Simulation summary

Task: estimate the r2SCAN + spin-orbit coupling result for orthorhombic NaTlSe in No. 62.
Answer: valence-band spin-splitting energy 0.00 meV, valence-band spin-splitting coefficient α 0.00 eV Å, spin-orbit-induced spin splitting in the conduction band 0.00 meV and k-linear conduction-band spin-splitting coefficient 0.00 eV Å

Q: What does r2SCAN+U give for triclinic FeB2O4 in No. 2?
A: The K/μ is 2.02, the longitudinal sound velocity vL is 8.43 km s⁻¹, the shear-wave speed cs is 4.61 km s⁻¹, the average acoustic velocity is 5.14 km s⁻¹, the Debye temperature θD is 761 K and the theoretical minimum κL is 2.4 W/m·K.

Task: estimate the r2SCAN+rVV10 result for tetragonal Cs2HfBr4F2 in No. 139.
Answer: average volume per atom 32.3 A^3/atom

Q: What does r²SCAN give for trigonal La2YS3 in No. 164?
A: The hyperbolic spectral bandwidth Δ(ħω) is 0.00 eV and the average interband ε₂ between 800 and 2500 nm is 5.0.

Q: What does SCAN give for trigonal IrNi2Sb6 in No. 162?
A: The average DOS within approximately ±0.4 eV of the Fermi level is 0.323 states/eV per atom.

Task: estimate the r²SCAN result for orthorhombic Nb3Co4B7 in No. 63.
Answer: plasma frequency 2.23 eV, rms Fermi velocity ⟨v_F²⟩^(1/2) 2.19 ×10⁵ m/s, ρλ 23.7 ×10⁻¹⁶ Ω m², lowest free-carrier plasma energy 1.98 eV, maximum plasma frequency 2.61 eV and ρ × λ (best axis) 17.8 ×10⁻¹⁶ Ω m²

Q: What does r²SCAN give for tetragonal Y2CoRh in No. 123?
A: The interband imaginary permittivity ε″ at 3 eV is 13 and the interband imaginary permittivity ε″ at 5 eV is 8.2.

Task: estimate the r2SCAN+rVV10 result for trigonal TiTeSe in No. 156.
Answer: average volume per atom 24.8 A^3/atom

Task: estimate the r2SCAN+rVV10 result for glassy O60La40 (remark: a learned potential made the glass).
Answer: 300 K min. thermal conductivity (Cahill-Pohl) 0.65 W/m·K, Cahill–Pohl κ_min in the high-temperature limit 0.69 W/m·K, longitudinal wave velocity 4.18 km s⁻¹ and transverse sound velocity 2.08 km s⁻¹

Task: estimate the r2SCAN+rVV10 and r2SCAN result for orthorhombic Ba2MgSb2 in No. 36 (remark: signs depend on the cell's orientation).
Answer: piezoelectric coefficient d15 -1.4 pC/N, piezoelectric coefficient d24 -17.3 pC/N, piezoelectric coefficient d31 -1.8 pC/N, piezoelectric coefficient d32 -14.7 pC/N and piezoelectric coefficient d33 20.1 pC/N

Task: estimate the r²SCAN result for buetschliite (K2Ca(CO3)2).
Answer: bulk modulus (K) 48.0 GPa
In experiments on it, the bulk modulus is 46.9 GPa (single crystal, 295 K, single-crystal and powder synchrotron XRD in a diamond anvil cell).

Task: estimate the r2SCAN + spin-orbit coupling result for electron carriers in tetragonal Sr2ZnTe2F2 in No. 115.
Answer: peak thermoelectric power factor per relaxation time at 300 K for a thermopower magnitude of 100 μV/K or more 2.2 ×10¹⁰ W/(m K² s)

Q: What does GGA-PBEsol give for Cs2CaMnBr6 in P-3m1?
A: The lowest optical phonon frequency at Γ (imaginary shown as negative) is 28.48 cm⁻¹.

Q: What does r2SCAN+rVV10 give for Nb2PdSe6 in C2/m?
A: The bulk modulus B0 is 41 GPa.

Q: What does LDA give for trigonal RbLiZrF6 in No. 149?
A: The directional harmonic mean hole mass ⟨1/mh*⟩⁻¹ is 3.423 m_0.

Q: What does LDA give for monoclinic CsRbO2 in No. 15?
A: The directional harmonic mean hole mass ⟨1/mh*⟩⁻¹ is 4.427 m_0.

Task: estimate the r2SCAN+rVV10 result for rhombohedral Ba3PbUS6 in No. 167.
Answer: electron effective mass in the ab plane 28 m_0 and electron effective mass along c 27 m_0

Task: estimate the r²SCAN result for monoclinic Li2NpPuS4 in No. 10.
Answer: electron effective mass mn* (density of states) 8.8 m_0, Nc at 300 K 6.6e+20 cm^-3, energy of the next same-spin conduction band above the lowest conduction band 0.02 eV, energy distance to the bottom of the conduction band of opposite spin 0.83 eV, hole effective mass 0.87 m_0 and density-of-states mass md* for holes 1.3 m_0

Q: What does rVV10 give for CuHg2AlSe4 in I-4 (on the lattice of CuHg2AlS4)?
A: The calculated minimum direct band gap is 0.145 eV.

Q: What does r²SCAN give for cubic ZrCr2 in No. 227 (using the TaCr2 cell parameters)?
A: The lowest optical phonon frequency at Γ (imaginary shown as negative) is 215.6 cm⁻¹.

Q: What does r²SCAN give for hexagonal PdCu6Sn in No. 187?
A: The C11 is 200 GPa, the C12 is 137 GPa, the C13 is 104 GPa, the C33 is 244 GPa and the C44 is 36.2 GPa.

Q: What does r²SCAN give for orthorhombic Ba2ReO3N in No. 63?
A: The density of states at the Fermi energy is 0.32 per eV per atom.

Q: What does r2SCAN with HSE06 band edges give for Co incorporated on the Sn sublattice (Co_Sn) in cubic SnS2 in No. 227 (at the chemical potential limit most favorable to the defect) (remark: further charges may be stable)?
A: The formation energy ΔEf with the Fermi level at the center of the bandgap is 0.98 eV.

Task: estimate the HSE06 result for the (40-1) surface of Nd2Ta2O7Cl2 in C2/m (ending in Cl over O, from the bulk band edges) (remark: 4f levels left out).
Answer: surface ionization potential (IP) 8.08 eV